DFT results

Formula & Symmetry & Functional & Remark & E$_{f}$ [eV/atom] & experiment \\
\hline
La$_{2}$PdAu$_{3}$Ge$_{4}$ & No. 115 & r²SCAN & - & -0.70 & - \\
SnW$_{3}$Se$_{8}$ & No. 164 & rVV10 & - & -0.13 & - \\
Ba$_{5}$Mg$_{4}$In & No. 123 & r²SCAN & - & -0.15 & - \\
C$_{6}$H$_{20}$Br$_{2}$N$_{2}$O$_{2}$ & No. 2 & r2SCAN+rVV10 & - & -0.41 & - \\
Nb$_{3}$CrC$_{3}$ & No. 160 & MS-PBEl & doubtful: it includes the strain energy of another functional's geometry & -0.41 & - \\
Ba$_{2}$Au$_{2}$Sn & No. 71 & r²SCAN & - & -0.80 & - \\
MgAl$_{3}$GeN$_{5}$ & No. 4 & r²SCAN & - & -1.25 & - \\
SnICl & No. 62 & rev-vdW-DF2 & - & -0.83 & - \\
ThIn$_{2}$F$_{6}$ & No. 189 & SevenNet-l3i5 (machine-learned potential) & - & -3.07 & - \\
LaAuCu$_{2}$ & No. 160 & r²SCAN & - & -0.37 & - \\
Cs$_{4}$Cu$_{2}$PSb & No. 38 & HSE & - & -0.37 & - \\
La$_{3}$InS$_{6}$ & No. 146 & SevenNet-0 (machine-learned potential) & - & -1.72 & - \\
Ca$_{2}$MgAu & No. 123 & r²SCAN & - & -0.45 & - \\
Zr4CoNi3Ge4 & I-42m & r²SCAN & - & -0.76 & - \\
HfPdIn$_{2}$ & No. 123 & r²SCAN & - & -0.43 & - \\
BiNiIO6 & P312 & r2SCAN+U & - & -0.94 & - \\
Ca$_{3}$Ta$_{2}$O$_{8}$ & No. 2 & HSE & - & -3.13 & - \\
Cd$_{2}$TiO$_{4}$ & No. 227 & r²SCAN & - & -2.13 & - \\
In$_{3}$Al$_{2}$P$_{2}$Sb$_{3}$ & No. 160 & MACE-MPA-0 (machine-learned potential) & - & -0.14 & - \\
YRh$_{6}$Si$_{4}$ & No. 187 & r²SCAN & - & -1.05 & - \\
Ag$_{2}$Al$_{2}$TeSe$_{3}$ & No. 5 & HSEsol & - & -0.67 & - \\
Y$_{4}$ZrIn$_{5}$ & No. 123 & r²SCAN & - & -0.55 & - \\
Li$_{4}$Si$_{2}$Se$_{5}$S & No. 8 & PET-OMAD-S (machine-learned potential) & - & -0.89 & - \\
NaNiIrO$_{4}$ & No. 74 & r2SCAN+U & - & -1.24 & - \\
CaLuGaSi & No. 38 & GGA-PBEsol & - & -0.60 & - \\
Ag$_{3}$I$_{2}$Br$_{2}$ & No. 2 & r2SCAN+rVV10 & - & -0.32 & - \\
NbCo & Pm-3m & r²SCAN & - & -0.13 & - \\
Y$_{2}$CoCuAl$_{4}$ & No. 38 & r²SCAN & - & -0.52 & - \\
TcNi$_{6}$Ga & No. 123 & r²SCAN & - & -0.10 & - \\
CsCl-type zirconium cobalt & - & rVV10 & - & -0.33 & formation enthalpy = -71.6 kJ/mol (298 K, direct synthesis calorimetry) \\
SrCaScGaO$_{5}$ & No. 8 & HSEsol & - & -3.01 & - \\
VRe2 & Fd-3m & r²SCAN & doubtful & 0.11 & - \\